Computed values

When InAl<sub>2</sub>P<sub>3</sub> (space group Imm2, no. 44) (at a pressure of 1 GPa) is calculated with DD-RSH-CAM, the calculated minimum direct band gap is 2.373 eV.
We ran DFT-HSE06 on CdInGaSe2Te2 (space group C2) (at 4 GPa) and found that its calculated minimum direct band gap is 1.908 eV.
We ran MN15 on InAl<sub>4</sub>As<sub>4</sub>Sb (space group I-4m2, no. 119) (biaxial ε<sub>∥</sub> = +2.4%, (001) plane) and found that its calculated minimum direct band gap is 2.650 eV.
When Zr<sub>2</sub>TiGeO<sub>8</sub> (space group Imm2, no. 44) is calculated with DFT-r2SCAN, the calculated minimum direct band gap is 2.600 eV.
When LuO<sub>2</sub> (space group C2/m, no. 12) is calculated with DFT-HSE06, the calculated minimum direct band gap is 5.958 eV.
When AuGaCl4 (space group P-1) (on the lattice of HgGaCl4) is calculated with r2SCAN+D3(BJ), the calculated minimum direct band gap is 2.594 eV.
When Hf<sub>6</sub>N<sub>6</sub>TeS<sub>2</sub> (space group P-31m, no. 162) is calculated with HSEsol, the calculated minimum direct band gap is 1.291 eV.
When Ba<sub>2</sub>FeH<sub>6</sub> (space group Fm-3m, no. 225) is calculated with DFT-HSE06, the calculated minimum direct band gap is 3.544 eV and the harmonic average of the effective mass of holes over crystal directions is 9.110 m_0.
When the (001) facet of Pb<sub>3</sub>Sn<sub>2</sub>SeTe<sub>4</sub> (space group I4/mmm, no. 139) (t<sub>film</sub> = 15.8 Å) is calculated with DFT (LDA), the calculated minimum direct band gap is 0.240 eV.
When lead metastannate (space group C2/m, no. 12) (+1.5% (001) biaxial strain, out-of-plane dimension fixed) is calculated with revPBE0, the calculated minimum direct band gap is 3.985 eV. In experiments on unstrained PbSnO3 (Fd-3m), the band gap is 2.8 eV (powder, UV-vis diffuse reflectance).
We ran r2SCAN+rVV10 on Sc<sub>3</sub>In<sub>2</sub>GaN<sub>6</sub> (space group P-3m1, no. 164) and found that its calculated minimum direct band gap is 2.809 eV.
When CdMg<sub>3</sub>S<sub>4</sub> (space group Pmm2, no. 25) is calculated with revTPSS, the calculated minimum direct band gap is 2.713 eV.
We ran DFT-r2SCAN on the (100) surface of AgCuS (space group Pnma) (15.9 Å film) and found that its calculated minimum direct band gap is 0.446 eV. Experiment gives bulk AgCuS (room-temperature orthorhombic (beta), Cmc21) a band gap of 0.9 eV (optical diffuse reflectance).
We ran DFT-HSE06 on CsRbAuI (space group F-43m, no. 216) and found that its calculated minimum direct band gap is 3.633 eV.
We ran DD-r2SCANH+SOC on KNa<sub>4</sub>F<sub>5</sub> (space group R-3m, no. 166) and found that its calculated minimum direct band gap is 12.59 eV.
We ran TASK on K3SeO4F (space group P-43m) and found that its calculated minimum direct band gap is 6.745 eV.
We ran DFT-HSE06 on the (001) facet of LaAl<sub>3</sub>O<sub>6</sub> (space group C2/c, no. 15) (t<sub>film</sub> = 5.4 Å) and found that its calculated minimum direct band gap is 5.080 eV.
When an ultrathin sheet of WMoS<sub>3</sub>Se (-2% in-plane uniaxial strain perpendicular to the shortest lattice vector) is calculated with GW (G₀W₀@r2SCAN), the calculated minimum direct band gap is 2.682 eV.
When a sheet of TiS2 (space group P63mc) (1 layer) is calculated with HSE06+D3, the calculated minimum direct band gap is 1.175 eV.
When BaSrCdF6 (space group Imm2) is calculated with DFT-r2SCAN, the calculated minimum direct band gap is 5.572 eV.
When Si<sub>3</sub>C<sub>4</sub> (space group C2/m, no. 12) (+3% shear deformation between [100] and [010]) is calculated with DFT-HSE06, the calculated minimum direct band gap is 2.346 eV, the harmonic average of the effective mass of holes over crystal directions is 0.444 m_0, the elastic strain energy is 6.045 meV per atom and the τ<sub>shear</sub> is 6.587 GPa.
When 8H-zinc sulfide is calculated with DD-RSH-CAM, the calculated minimum direct band gap is 4.098 eV. When it is measured, the band gap is 3.83 eV (8H).
We ran WC on LiTaO3 (space group Pnma) and found that its calculated minimum direct band gap is 2.526 eV. When LiTaO3 (R3c) is measured, the smallest direct gap is 4.9 eV (298 K).
We ran HSEsol on vacancy-ordered double perovskite Rb<sub>2</sub>SeBr<sub>6</sub> (space group Fm-3m, no. 225) and found that its calculated minimum direct band gap is 2.793 eV and its harmonic average of the effective mass of holes over crystal directions is 1.536 m_0.
We ran HISS+SOC on MgHgZn<sub>2</sub>Se<sub>2</sub>S<sub>2</sub> (space group Cm, no. 8) and found that its calculated minimum direct band gap is 2.321 eV.
When a (010)-oriented film of Mg<sub>2</sub>BN<sub>2</sub>Br (≈10-Å-thick layer) is calculated with DFT-r2SCAN, the calculated minimum direct band gap is 2.839 eV.
When CdPSe<sub>2</sub>S (space group C2/m, no. 12) is calculated with rVV10, the calculated minimum direct band gap is 1.438 eV.
When an ultrathin sheet of tin disulfide (ε<sub>biax</sub> = +2.4% in plane) is calculated with DFT (LDA), the calculated minimum direct band gap is 1.742 eV.
When zinc-blende gallium nitride (space group F-43m, no. 216) is calculated with DD-r2SCANH, the calculated minimum direct band gap is 3.475 eV. As measured, it has a band gap of 3.3 eV (zincblende, 0 K, direct).
When Be<sub>2</sub>Ge<sub>2</sub>P<sub>3</sub>Sb (space group C2, no. 5) (in the Be<sub>2</sub>Ge<sub>2</sub>P<sub>3</sub>As lattice) is calculated with mBEEF, the calculated minimum direct band gap is 1.163 eV.
When Cs<sub>4</sub>Au<sub>2</sub>PBi (space group Amm2, no. 38) is calculated with HSEsol, the calculated minimum direct band gap is 1.621 eV.
We ran HSE03 on CoIr3Sb4Te4 (space group R3) (+1.2% biaxial strain in the (0001) plane) and found that its calculated minimum direct band gap is 1.244 eV.